{"compound": "yttrium monoaluminate", "space_group": "Pnma, no. 62", "system": "biaxially strained by -2.4% in the (001) plane, cell otherwise fixed", "method": "PBEsol", "min. optical phonon freq. at Γ (imag. as negative) [1/cm]": 136.4, "⟨ε∞⟩": 4.172, "direction-averaged n(0)": 2.043, "measured": "unstrained YAlO3 (Pnma): refractive index = 1.96; unstrained YAlO3 (orthorhombic distorted perovskite (Pbnm), Pnma): electronic permittivity = 3.7 (single crystal, along c, 300 K, spectroscopic ellipsometry)"}
{"compound": "LiH2I", "space_group": "Pmmn, no. 59", "method": "BEEF-vdW", "min. optical phonon freq. at Γ (imag. as negative) [1/cm]": -178.3}
{"compound": "Mn3Nb2Ti", "space_group": "P4/mmm, no. 123", "system": "uniaxial strain ε = +1% along [100]", "method": "PBEsol", "min. optical phonon freq. at Γ (imag. as negative) [1/cm]": 97.33}
{"compound": "chalcopyrite silver gallium disulfide", "space_group": "I-42d, no. 122", "method": "PBEsol+SOC", "min. optical phonon freq. at Γ (imag. as negative) [1/cm]": 35.03}
{"compound": "Cu3Al4Co", "space_group": "P3m1, no. 156", "method": "PET-OMat-S (machine-learned potential)", "min. optical phonon freq. at Γ (imag. as negative) [1/cm]": 48.30}
{"compound": "Ca2CN2F2", "space_group": "P-3m1, no. 164", "method": "r2SCAN", "min. optical phonon freq. at Γ (imag. as negative) [1/cm]": 105.2, "isotropic average of the lattice thermal conductivity tensor at 300 K [W/(m·K)]": 8.169, "κL perpendicular to c at 300 K [W/(m·K)]": 9.730, "c-axis component of the lattice thermal conductivity tensor at 300 K [W/(m·K)]": 5.046, "average κL at 300 K (isotopically pure) [W/(m·K)]": 8.227}
{"compound": "SrPd2In", "space_group": "P63/mmc", "system": "+1% uniaxial strain along [11-20], other dimensions held", "method": "HSE06", "min. optical phonon freq. at Γ (imag. as negative) [1/cm]": 34.83}
{"compound": "Pt2LaGe2", "space_group": "I4/mmm, no. 139", "system": "in the unit cell of LaFe2Ge2", "method": "PET-OMAD-S (machine-learned potential)", "min. optical phonon freq. at Γ (imag. as negative) [1/cm]": 90.44}